Computed values

At the HSE06 + spin-orbit coupling level, GaSe2 (P1) shows an undoped electrical conductivity over relaxation time at 900 K of 0.00070 ×10¹⁸ per Ω m s.
At the HSE06 hybrid DFT level, ordered CdAs1.75P0.25 (P1) shows an avg. distance from As to its 2 NNs of 2.402 Å.
At the r2SCAN meta-GGA level, Fr4RbHg3F12 (Im-3m) shows a Fr-projected ⟨ω_ph⟩ of 41 cm-1, a Rb-projected ⟨ω_ph⟩ of 115 cm-1, a Hg-projected ⟨ω_ph⟩ of 104 cm-1 and a F-projected ⟨ω_ph⟩ of 177 cm-1.
According to HSE06 hybrid DFT, BaCoCl4 (I41/amd) has a highest Co on-site moment magnitude within atom-centered spheres of 2.60 Bohr magnetons.
According to DFT (PBEsol), SrMgIn2Zn2 (P-3m1) (remark: without LO-TO splitting) has a highest phonon wavenumber at q = 0 (without LO–TO splitting) of 182 cm-1.
At the r2SCAN meta-GGA level, Lu3Ir3Ga8 (Immm) shows a Ga 4s electron count per atom (filled states) of 1.0, a centroid of the occupied Ga 4s PDOS (E_F = 0) of -7.22 eV, a Ga 4p electron count per atom (filled states) of 2.2 and a centroid of the occupied Ga 4p PDOS (E_F = 0) of -3.73 eV.
According to r2SCAN meta-GGA, Y2GaSe (R-3m) has a V_zz(Y) of 0.07 ×10²¹ V/m², an asymmetry parameter η of the Y EFG tensor of 0.00, a V_zz(Ga) of -12.2 ×10²¹ V/m², an asymmetry parameter η of the Ga EFG tensor of 0.00, a Ga quadrupolar coupling constant C_Q (absolute value) of 50.4 MHz and a highest zero-field quadrupole resonance frequency of the Ga nuclei of 25.2 MHz.
According to HSE06 hybrid DFT, MnTa2F12 (P-1) has a highest Mn on-site moment magnitude within atom-centered spheres of 4.28 Bohr magnetons.
According to r2SCAN meta-GGA, Mg3Ru2Ga3 (P-62m) has a hyperbolic bandwidth of 0.00 eV and an average interband ε₂ between 800 and 2500 nm of 37.
According to r²SCAN + spin-orbit coupling, p-type carriers in YAgSi (P-62m) (remark: The undoped crystal's own electrons and holes change the coefficient by 10 μV/K or more up to 10²⁰ per cm³ at 300 K, up to 10²¹ at 600 K and up to 10²¹ at 900 K, and the second set's often at heavier doping and lower temperature too. Those values, of which some even have their sign reversed, hang on the overlap, and on giving electrons and holes the same relaxation time. r2SCAN can close a real gap. HSE06 gives these bands no gap) has a maximum PF/τ at 300 K of 6.1 ×10¹⁰ W/(m K² s), a maximum PF/τ at 600 K of 13 ×10¹⁰ W/(m K² s) and a maximum PF/τ at 900 K of 17 ×10¹⁰ W/(m K² s).
At the r²SCAN with HSE06 band edges level, the HfSn/β-Ga2O3(100) interface (remark: this method failed its lab check) shows an electron barrier height of 0.00 eV and a hole barrier height of 4.19 eV.
According to r²SCAN+rVV10, CsAg2TcCl8 (P-1) has a V_zz(Tc) of 1.75 ×10²¹ V/m², an asymmetry parameter η of the Tc EFG tensor of 0.42, a Tc quadrupolar coupling constant C_Q (absolute value) of 5.45 MHz and a highest zero-field quadrupole resonance frequency of the Tc nuclei of 0.896 MHz.
At the optB86b-vdW level, WFe2 (Fd-3m) shows a density of states within about 0.2 eV of the Fermi energy of 1.350 states/eV per atom, a spin polarisation near the Fermi level of 13.17 % and a largest local magnetic moment (spin contribution) of 1.027 Bohr magnetons.
At the r²SCAN+rVV10 level, AsTe2 (P-3m1) shows a N(E_F) with SOC of 0.55 per eV per atom.
According to r2SCAN meta-GGA, Ba5RhIn (C2/c) has an E_form of -0.27 eV atom⁻¹.
At the HISS level, HfNbRuZn (I4/mmm) (sheared by +1.12% between the [001] and [110] axes) shows a theoretical E_g of 0.00 eV.
According to r2SCAN meta-GGA, a Ta atom occupying a Si site (Ta_Si) in amorphous O0.4545Si0.3636N0.1818 (site-averaged, E_F at the VBM, referenced to bcc Ta and elemental Si) (remark: the same calculation in HSE06 failed its lab check in oxides; a learned potential made the glass) has a formation energy of the +1 charge state of -0.20 eV, a formation energy of the 0 charge state of 2.24 eV and a formation energy of the -1 charge state of 5.38 eV.
At the HSEsol level, a (110)-oriented surface of Sr2CaMg3 (P4/mmm) (8.6 Å slab) shows a vacuum work function of 2.96 eV.
At the r2SCAN meta-GGA level, Sc2Rh4GaGe (P4/mmm) shows a real dielectric function ε_1(633 nm) of 3.7 and an Im(ε) at 633 nm of 20.
According to r²SCAN+rVV10, Ga7Se10 (C2) has a V/N of 26.2 Å3/atom.
According to HSE06 hybrid DFT, LaWN3 (R3c) has a theoretical lowest direct bandgap of 2.19 eV. When it is measured, the smallest direct gap is 2.2 eV (powder).
At the r2SCAN meta-GGA level, Ca5YGe3 (Cccm) shows a mass per unit volume of 3.12 g/cm3, a formation energy ΔE_cp relative to the most competing phases of 43 meV/atom, an atomisation energy per atom of 3.61 eV atom⁻¹ and a DOS at the Fermi level of 0.49 per eV per atom.
According to r2SCAN meta-GGA, Sc6PtGa2 (Immm) has a ρλ figure of merit along the worst transport axis of 91.2 ×10⁻¹⁶ Ω m² and a spin polarization of the current of -15 %.
According to DFT (PBE), chalcopyrite CuGaS2 (I-42d) has a stiffness matrix element C33 of 106 GPa, a stiffness matrix element C44 of 49.6 GPa and a stiffness matrix element C66 of 50.1 GPa.
At the r2SCAN meta-GGA level, Ca4NF5 (Immm) shows a √⟨u²⟩ per Cartesian component for Ca at 298 K of 0.083 Å, a √⟨u²⟩ per Cartesian component for N at 298 K of 0.082 Å and a √⟨u²⟩ per Cartesian component for F at 298 K of 0.107 Å.
At the r²SCAN+rVV10 level, amorphous Si0.58Al0.42OxNy (N/(N+O) = 0.41) (remark: a learned potential made the glass) shows a mass density ρ_m of 2.862 g/cm3, a Young's modulus of elasticity of 160.160 GPa, an average cation coordination number of 4.167, a mean bond length of 1.756 Å and a formation energy E_f of -2.207 eV atom⁻¹.
According to HSE06 hybrid DFT, CuI (P-3m1) has an ion-clamped dielectric constant of 4.95, a refractive index of 2.22, a refractive index anisotropy (Δn) of 0.083, an optical reflectivity at photon energies below E_g of 0.144 and an α_e of 7.10 Å³ per formula unit. In experiments on CuI (F-43m), the electronic permittivity is 4.84 and the refractive index is 2.346 (at 589 nm, 298 K).
At the HSE06 hybrid DFT level, a neutral Ni interstitial in NiSn2 (Fm-3m) (24-atom cell) shows a density of states within about 0.4 eV of the Fermi energy of 0.312 states/eV per atom.
At the r2SCAN meta-GGA level, Nb3V4W2 (P-3m1) shows a Nb 4d electron count per atom (filled states) of 4.4, a centroid of the occupied Nb 4d PDOS (E_F = 0) of -1.92 eV, a V 3d electron count per atom (filled states) of 3.9, a centroid of the occupied V 3d PDOS (E_F = 0) of -1.39 eV, a W 5d electron count per atom (filled states) of 5.0 and a centroid of the occupied W 5d PDOS (E_F = 0) of -2.03 eV.
At the r2SCAN meta-GGA level, Rb3NaPb2F9 (P-3m1) shows a Pb 6s partial density of states at the Fermi level per eV per Pb atom of 0.70, a Pb 6p partial density of states at the Fermi level per eV per Pb atom of 0.024 and a F 2p partial density of states at the Fermi level per eV per F atom of 0.20.
At the r2SCAN meta-GGA level, Li8HgGa2 (R-3m) shows an E_form of -0.27 eV atom⁻¹.
At the r²SCAN+U level, Fe2P5O16 (P2/c) shows a Fe atomic magnetic moment μ(Fe) of 3.98 Bohr magnetons.